[DFT-HSE06] CsRb(N3)2 (space group P4/mbm): calculated band-gap energy = 5.26 eV
[DFT-r2SCAN] Al2PaYC3 (space group P21/m, monoclinic): ΔH_f = -0.46 eV/atom
[r2SCAN fit to orders, Monte Carlo] ReCoO4Br (space group P63mc, hexagonal), transition: Curie: Curie temperature from energy mapping = 13 K
[r2SCAN+rVV10] AgYTe2 (space group P-3m1, trigonal): ΔH_f = -1.08 eV/atom
[r2SCAN, from the optical spectrum] TaCd2AgF6 (space group P-31m, trigonal): Drude plasma frequency = 4.83 eV
[r2SCAN+U fit to orders] rhombohedral FeLaO3: magnon band width W_mag (fit to spin configurations) = 95 meV, θ_CW (fit to energies of magnetic configurations) = -1078 K, spin-wave velocity v_sw from exchange constants fitted to different magnetic orders = 32.4 km/s, mean-field T_N from exchange constants fitted to magnetic orderings = 930 K [observed: FeLaO3 (Pnma): Curie-Weiss temperature -2000 K (very approximate, Curie-Weiss law poorly obeyed)]
[DFT-r2SCAN] MoReTaP3 (space group P-6, hexagonal): ΔH_f = -0.66 eV/atom
[r2SCAN+D4] AlBi2I5 (space group C2/m, monoclinic): ΔH_f = -0.52 eV/atom
[r2SCAN+rVV10] CrSCl (space group I41md): maximum local magnetic moment = 2.79 μB, magnetization = 0.60 T
[DFT-PBEsol] CsCl-type RuSc, +0.5% (001) biaxial strain (remark: doubtful: the k-mesh, or the interpolation on it, may be too coarse): basal-plane ρ_e-ph at room temperature = 8.006 μΩ cm, c-axis electron-phonon resistivity at room temperature = 8.339 μΩ cm, electron-phonon coupling constant λ = 0.431, mean free path of electrons at room temperature = 9.154 nm
[DFT-r2SCAN] Y2CI2 (space group P-3m1, trigonal): high-frequency dielectric constant ε_∞ = 7.67
[DFT-HSE06] BiGeNbO6 (space group P312, trigonal): calculated minimum direct band gap = 3.09 eV
[DFT-r2SCAN] Be4PtIr4Tc (space group P4/mmm, tetragonal): 58.4 nm reflectivity calculated with time-dependent DFT = 30.9 %, 30.4 nm reflectivity calculated with time-dependent DFT = 1.53 %, absorption length at 58.4 nm (TDDFT) = 4.9 nm, absorption length at 30.4 nm (TDDFT) = 16.9 nm
[r2SCAN+rVV10] MgPbK2I6 (space group R3, rhombohedral): calculated band-gap energy = 3.72 eV
[r2SCAN+rVV10] AgTl2AsS4 (space group I-42m, tetragonal): average volume per atom = 24.4 Å3/atom
[DFT-PBEsol] Al2GaN3 (space group Cm, monoclinic), neutral Va_Al (site 4 of 4), periodic cell with 36 atoms (remark: doubtful: two programs disagree under PBEsol): calculated max. energy gap near E_F = 2.434 eV, calculated HOMO-LUMO energy gap ΔE_HL = 0.196 eV [observed: Al2GaN3 (alloy, P63mc): band gap 4.87 eV (film, optical transmittance and reflectance)]
[r2SCAN+rVV10] Pb2GeTe3 (space group P3m1, trigonal): average volume per atom = 31.4 Å3/atom
[r2SCAN+U+rVV10] NiAc2O4 (space group P4/nmm, tetragonal): ΔH_f = -2.98 eV/atom
[DFT-r2SCAN] ZrMgLi2S4 (space group C2/m, monoclinic): ΔH_f = -1.69 eV/atom
[r2SCAN0] AlGa3O6 (space group R3, rhombohedral), neutral Ga_Al, periodic cell with 40 atoms: calculated max. energy gap near E_F = 6.443 eV, calculated HOMO-LUMO energy gap ΔE_HL = 6.443 eV [observed: Al0.5Ga1.5O3 (alloy, monoclinic beta, C2/m): band gap 5.15 eV (film, XPS energy loss onset)]
[DFT-PBEsol] AlLiBr4 (space group P21/m, monoclinic): density ρ = 3.29 g/cm^3
[r2SCAN+rVV10] PaTlS3 (space group Pnma, orthorhombic): density ρ = 6.50 g/cm^3, signed distance to the hull of all other phases (positive above) = -6 meV/atom, crystal binding energy relative to isolated atoms = 5.08 eV/atom
[DFT-r2SCAN] ZnIr2Hf (space group Fm-3m, cubic): calculated band-gap energy = 0.00 eV
[DFT-r2SCAN] Ni2GdLa (space group Amm2, orthorhombic): shear modulus = 18 GPa, tensile modulus = 49 GPa